First-principles data

Q: What does r²SCAN give for YWN3 [R3c]?
A: The excess energy of the non-polar reference phase over the polar crystal is 57.8 meV/atom.

Task: estimate the r2SCAN+rVV10 result for Mo2C(111) (ζ-Fe2N structure) with a Rh(111) overlayer (remark: this method failed its lab check).
Answer: reversible work per unit area to separate the interface into two free surfaces 4.25 J/m², work of adhesion (capped at twice the metal surface energy) 4.25 J/m² and contact angle 54 °

Task: estimate the r²SCAN result for La14AlSn [P4/mmm].
Answer: D(E) averaged from about 0.4 eV below to about 0.4 eV above EF 1.283 states/eV per atom

Q: What does GGA-PBEsol give for PdFeOTe [P4/nmm] (at 1.5 GPa)?
A: The V/N is 15 A^3/atom.

Task: estimate the r2SCAN+rVV10 result for Al(111) on an Ar(111) substrate (remark: this method failed a lab check: work of separation).
Answer: work per unit area to separate the interface into two free surfaces 0.146 J/m²

Task: estimate the RPA result for B2 ScRh (on the r2SCAN structure).
Answer: formation enthalpy -1.0 eV per atom
When it is measured, the formation enthalpy is -189 kJ/mol.

Task: estimate the r²SCAN result for NaSm3GeS7 [P63].
Answer: 1D u_rms(Na) at 0 K 0.059 Å, 1D u_rms(Sm) at 0 K 0.036 Å, 1D u_rms(Ge) at 0 K 0.040 Å and 1D u_rms(S) at 0 K 0.051 Å

Q: What does r2SCAN+rVV10 give for I-42d MgGeP2(001) on R3m BaTiO3(11-20)?
A: The shortest interfacial contact distance is 1.80 Å.

Q: What does r²SCAN give for Ba3Si6O9N4 [P3]?
A: The mass density is 4.18 g/cc, the decomposition energy (negative if stable) is -14 meV/atom and the cohesive energy is 6.22 eV per atom.

Task: estimate the r²SCAN result for Mg2SnSiN4 [I-42m].
Answer: specific heat (300 K) 0.534 J/g·K

Task: estimate the HSE result for NaSc6RhI12 [R-3].
Answer: theoretical direct band gap 0.78 eV

Q: What does r²SCAN give for Sc2Ni5As3 [Cmc21]?
A: The plasma frequency ωp is 2.38 eV, the rms Fermi velocity ⟨v_F²⟩^(1/2) is 2.29 ×10⁵ m/s, the figure of merit ρ0λ is 21.9 ×10⁻¹⁶ Ω m², the min. plasma freq. is 1.85 eV, the maximum plasma frequency is 3.09 eV and the ρλ product along the best axis is 13.8 ×10⁻¹⁶ Ω m².